DFT-r2SCAN run on La3Si2O8Cl (space group C2/c) (remark: without LO-TO splitting) finished: top optical phonon = 1018 cm-1
DFT-r2SCAN run on Nb2GaN (space group P63/mmc) finished: density = 8.09 g/cm³, cohesive energy = 5.94 eV/atom, states at Fermi level = 0.213 per eV per atom
DFT-r2SCAN run on zinc-blende GaN (space group F-43m) finished: shear modulus = 113 GPa, Young's modulus = 284 GPa; vs experiment: GaN (F-43m): Young's modulus 293 GPa (film, Berkovich nanoindentation); GaN (wurtzite, P63mc): shear modulus 121 GPa (single crystal, indentation)
DFT-r2SCAN run on Ta3Ga2 (space group P4/mbm), neutral Ta vacancy, site 4h at 0.18 0.68 0.5, Ta-rich finished: defect formation energy = 3.11 eV
DFT-r2SCAN run on Mg3In4 (space group Cmmm) finished: energy of formation = -0.12 eV/atom
DFT-r2SCAN run on Sr7Sc6TiO18 (space group R-3), (3-2-12) face finished: surface energy = 1.19 J/m2
DFT-r2SCAN run on Ti2CoZn2 (space group I4/mmm) finished: interband ε2 (0.5 eV) = 49, interband ε2 (0.75 eV) = 41, interband ε2 (1 eV) = 35, interband ε2 (1.25 eV) = 31, interband ε2 (1.5 eV) = 25, interband ε2 (2 eV) = 22
DFT-r2SCAN run on La3Pd2Sn2 (space group Pbcm) finished: net moment = 0.12 μB/atom
DFT-r2SCAN run on SrIrPdAl5 (space group Imm2) finished: plasma frequency = 4.73 eV, rms Fermi velocity = 6.40 ×10⁵ m/s, resistivity times mean free path = 14.8 ×10⁻¹⁶ Ω m², lowest plasma frequency = 3.75 eV, highest plasma frequency = 5.56 eV, resistivity times mean free path along best axis = 11.0 ×10⁻¹⁶ Ω m²
DFT-r2SCAN run on BeS (space group P63mc) (remark: signs depend on the cell's orientation) finished: electrons' part of the Pockels coefficient (r33) = -0.54 pm/V, electrons' part of the Pockels coefficient (r13) = 0.24 pm/V, electrons' part of the Pockels coefficient (r51) = 0.24 pm/V
r2SCAN+rVV10 run on Cs3AlAs2 (space group P21/c) finished: energy of formation = -0.69 eV/atom
r2SCAN+rVV10 run on La3InTe6 (space group P-1) finished: bulk modulus = 42 GPa